DFT results

r²SCAN gives Ag7ZnMnGa7O8S8 in P1 a volume of 18 Å³ per atom.
r²SCAN gives SrLaCuO4 in I4mm, No. 107 a volume of 13 Å³ per atom.
r²SCAN+rVV10 gives K2CaThSe4 in P2/m a volume of 30 Å³ per atom.
r²SCAN predicts that Sc4ZrZn5 in P4/mmm, No. 123 has a volume of 18 Å³ per atom.
r²SCAN predicts that BaRh2Zn in R3m, No. 160 has a volume of 23 Å³ per atom.
HSE06 predicts that NiCu2 in I4/mmm has a volume of 11 Å³ per atom.
r²SCAN predicts that Ag2GaAlTe4 in I-4, No. 82 has a volume of 31 Å³ per atom.
BLYP+D3 predicts that Cd3MgS2Te2 in Pmm2, No. 25 (under biaxial strain of +1.6% in the (100) plane) has a volume of 30 Å³ per atom.
r²SCAN+rVV10 predicts that In2Sn3Bi2 in Pnnm, No. 58 has a volume of 29 Å³ per atom.
r²SCAN+rVV10 predicts that Ag2GaNbO2(AsO4)2 in Pna21 has a volume of 14 Å³ per atom.
r²SCAN predicts that YAl2N3 in Cmc2_1, No. 36 has a volume of 12 Å³ per atom.
r²SCAN gives Hf3Si2 in P4/mbm, No. 127 a volume of 18 Å³ per atom.
r²SCAN+rVV10 predicts that ScSb3S6 in P4/mmm, No. 123 has a volume of 22 Å³ per atom.
HSE06 gives Co2TaO5 in P-1, No. 2 a volume of 10 Å³ per atom.
optB88-vdW gives Au4TeSe in P4mm a volume of 26 Å³ per atom.
r²SCAN gives ZrMo2O6 in P21/c a volume of 11 Å³ per atom.
LDA gives Nb2W5 in R-3m, No. 166 a volume of 16 Å³ per atom.
r²SCAN gives strontium selenite in P2_1/c, No. 14 a volume of 16 Å³ per atom. Experimentally, SrSeO3 (P21/m) has a volume of 15.29 Å³/atom (295 K, diffraction).
r²SCAN+rVV10 predicts that C13H15FN2O3 in P-1, No. 2 has a volume of 9 Å³ per atom.
r²SCAN gives MnSc2UHfN5 in Cm, No. 8 a volume of 12 Å³ per atom.
r²SCAN0 gives ordered Sn0.125Si0.875 in Cm, No. 8 a volume of 21 Å³ per atom.
r²SCAN predicts that V5Ge3 in P6_3/mcm, No. 193 (remark: doubtful) has a volume of 14 Å³ per atom. In experiments on it, the volume is 14.23 Å³/atom (diffraction).
r²SCAN predicts that Sc2HgTl in Fm-3m, No. 225 has a volume of 22 Å³ per atom.
r²SCAN+U gives YPu4O10 in I4/m a volume of 13 Å³ per atom.